Q: What does r²SCAN give for ScZnGa2 (space group Cmcm, #63)?
A: The interband ε2 (3 eV) is 24 and the interband ε2 (5 eV) is 8.6.

Q: What does r²SCAN give for the 193Ir Mössbauer spectrum of LaIrGa (space group P-62m)?
A: The mean isomer shift against Ir metal is 1.46 mm/s.

Task: estimate the r2SCAN+rVV10 result for ordered Ca2Ge0.5Si0.5O4 (space group P21/m, #11).
Answer: magnetic moment 0.00 μB/atom

Task: estimate the r²SCAN result for Sc6IrSe2 (space group P-62m).
Answer: nearest neighbours (Sc–Ir) 2.65 Å and nearest neighbours (Sc–Se) 2.84 Å

Task: estimate the r2SCAN+U result for Cu3NiF6 (space group P-1, #2).
Answer: mean phonon frequency (Cu) 155 cm-1, mean phonon frequency (Ni) 225 cm-1 and mean phonon frequency (F) 282 cm-1

Task: estimate the r2SCAN+SOC result for WRuAg2 (space group Amm2, #38).
Answer: formation energy 0.63 eV/atom

Task: estimate the r²SCAN result for CeZrTaN3 (space group P21/m, #11).
Answer: interband ε2 (0.5 eV) 46, interband ε2 (0.75 eV) 40, interband ε2 (1 eV) 33, interband ε2 (1.25 eV) 23, interband ε2 (1.5 eV) 19 and interband ε2 (2 eV) 13

Q: What does optB88-vdW give for Sr4N2HBr (space group R-3m) (remark: doubtful)?
A: The hole mass (harmonic mean over directions) is 2.707 m_e.

Q: What does r²SCAN give for TaNiAs2 (space group P-3m1, #164)?
A: The states at the Fermi level is 0.49 per eV per atom.

Q: What does LDA give for 1T-titanium diselenide?
A: The isotropic shear modulus is 32.5 GPa, the isotropic Young's modulus is 80.0 GPa, the isotropic Poisson's ratio is 0.228, the elastic constant C11 is 127 GPa, the elastic constant C12 is 30.0 GPa and the elastic constant C13 is 21.6 GPa.
Experiment gives TiSe2 (P-3m1) a C11 of 120 GPa and a C12 of 42 GPa (trigonal, single crystal, inelastic neutron scattering).

Task: estimate the r²SCAN result for M'-yttrium tantalate.
Answer: mean linear thermal expansion (100 K) 4.0 ppm/K, mean linear thermal expansion (200 K) 6.9 ppm/K, mean linear thermal expansion (300 K) 8.3 ppm/K, mean linear thermal expansion (400 K) 9.0 ppm/K, mean linear thermal expansion (500 K) 9.3 ppm/K and mean linear thermal expansion (700 K) 9.7 ppm/K
In experiments on YTaO4 (C2/c), the linear thermal expansion coefficient is 10 10⁻⁶/K (polycrystal, 298 to 1673 K, push-rod dilatometry).

Task: estimate the r²SCAN result for SrNi2Sb2 (space group P4/nmm, #129).
Answer: mean Bader basin volume (Sr) 18.4 Å³, mean Bader basin volume (Ni) 16.2 Å³ and mean Bader basin volume (Sb) 26.2 Å³

Task: estimate the r²SCAN result for Gd2Ti4O11(0 0 1) surface (space group C2/c, #15) (terminated by 2 O, with GdTiO beneath).
Answer: filled surface states above valence top 0.32 eV and tensile surface stress averaged over directions 2.0 N/m

Task: estimate the r²SCAN result for the 119Sn Mössbauer spectrum of Sn3SbAs4 (space group Cmmm).
Answer: mean isomer shift against CaSnO3 or SnO2 2.57 mm/s

Task: estimate the r2SCAN with spin–orbit coupling result for Ag2CdSnS4 (space group Pm, #6) (remark: The undoped crystal's own electrons and holes change the coefficient by 10 μV/K or more up to 10²⁰ per cm³ at 300 K, up to 10²⁰ at 600 K and up to 10²⁰ at 900 K, and the second set's often at heavier doping and lower temperature too. Those values, of which some even have their sign reversed, hang on the gap, and on giving electrons and holes the same relaxation time. r2SCAN can close a real gap. HSE06 gives these bands a gap of 0.41 eV).
Answer: undoped carriers of each sign (300 K) 6.5e+18 per cm³, undoped carriers of each sign (600 K) 2.2e+19 per cm³ and undoped carriers of each sign (900 K) 5e+19 per cm³

Q: What does r²SCAN give for La5Mg4Ag4 (space group I4/m)?
A: The plasma frequency is 2.36 eV, the rms Fermi velocity is 2.37 ×10⁵ m/s, the resistivity times mean free path is 23.0 ×10⁻¹⁶ Ω m², the lowest plasma frequency is 2.20 eV, the highest plasma frequency is 2.66 eV and the resistivity times mean free path along best axis is 19.1 ×10⁻¹⁶ Ω m².

Task: estimate the r2SCAN with spin–orbit coupling result for cubic sodium antimonide.
Answer: valence split off energy 0.54 eV, valence spin splitting 0.00 meV, valence spin splitting coefficient α 0.00 eV Å, conduction spin splitting 0.00 meV and conduction spin splitting coefficient α 0.00 eV Å

Q: What does GGA-PBEsol give for Ta3In (space group P4/mmm) (+2.4% biaxial strain in the (100) plane, other dimensions held)?
A: The density of states within about 0.2 eV of the Fermi level is 0.570 states/eV per atom, the mean Fermi velocity is 3.572 10⁵ m/s, the energy relative to the unstrained cell is 22.53 meV/atom and the mean in-plane stress, positive in tension is 7.732 GPa.

Q: What does r²SCAN give for V2O2(CN2) (space group P-3m1, #164) (at 300 K)?
A: The lattice thermal conductivity (a) is 11 W/(m K), the lattice thermal conductivity (b) is 11 W/(m K) and the lattice thermal conductivity (c) is 9.0 W/(m K).

Q: What does WC give for a substitutional lanthanum impurity at the yttrium site in Mg6YTi (space group P4/mmm, #123) (1 in 4)?
A: The density of states within about 0.4 eV of the Fermi level is 0.832 states/eV per atom, the spin polarisation near the Fermi level is 2.49 %, the net spin moment of the cell is 8.296 μB and the largest spin moment on one atom is 1.310 μB.

Q: What does r2SCAN with HSE06 band edges give for a substitutional lithium impurity at the beryllium site in Ag2BeSiSe4 (space group I-4, #82)?
A: The transition level above valence band (0/-1) is 0.19 eV and the transition level below conduction band (0/-1) is 2.25 eV.

Q: What does HSE06 give for ZrAuCu(1 0 0) surface (space group I4mm, #107) (8.5 Å film)?
A: The calculated band gap is 0.00 eV.

Task: estimate the HSE06 result for AgBSe2 (space group P-1, #2).
Answer: electronic permittivity 5.40, refractive index 2.32, birefringence 0.432, reflectance below the gap 0.159 and electronic polarisability 13.6 Å³ per formula unit

Task: estimate the r2SCAN+rVV10 result for a-B0.5Y0.32Al0.18O1.5 (remark: a learned potential made the glass).
Answer: harmonic heat capacity (100 K) 0.241 J/(g K), harmonic heat capacity (150 K) 0.366 J/(g K), harmonic heat capacity (200 K) 0.466 J/(g K), harmonic heat capacity (250 K) 0.549 J/(g K), harmonic heat capacity (300 K) 0.616 J/(g K) and harmonic heat capacity (400 K) 0.717 J/(g K)